Simulation summary

crystal  space group  system  functional  minimum of the magnetic-ion character at the VBM and at the CBM (DMFT, 0 if gapless or if the gap is set by a wide band) [%]  electronic heat capacity coefficient by DMFT [mJ/(mol K²)]  observed
Fe2CuGe2  Pmma  -  r2SCAN+DMFT at 600 K with a fixed double counting  0.00  21.0  Sommerfeld coefficient = 25.2 mJ/(mol K²) (at a low temperature, from the heat capacity, on a polycrystal)
Ni11S24  P2/m  double counting: fixed, kelvin: 600  PBEsol+DMFT at 600 K with a fixed double counting  0.00  119  -
CoFeB₂  P2₁/m  double counting: fixed, bands: r2scan, kelvin: 600  r2SCAN+DMFT at 600 K with a fixed double counting  0.00  17.56  -
Ni₂Co₁₃  P-1  -  PBEsol+DMFT at 600 K with a fixed double counting  0.00  708  -
V₂NH  R-3m  -  r2SCAN+DMFT at 600 K with a fixed double counting  0.00  5.24  -
Ti4Mn5NiGe2  Amm2  double counting: fixed, bands: r2scan, kelvin: 600  r2SCAN+DMFT at 600 K with a fixed double counting  0.00  55  -
NiPt2  Immm  double counting: fixed, bands: pbesol, kelvin: 600  PBEsol+DMFT at 600 K with a fixed double counting  0.00  20.7  -
Ni2BeSi  P21  double counting: fixed, bands: pbesol, kelvin: 600  PBEsol+DMFT at 600 K with a fixed double counting  0.00  3.2  -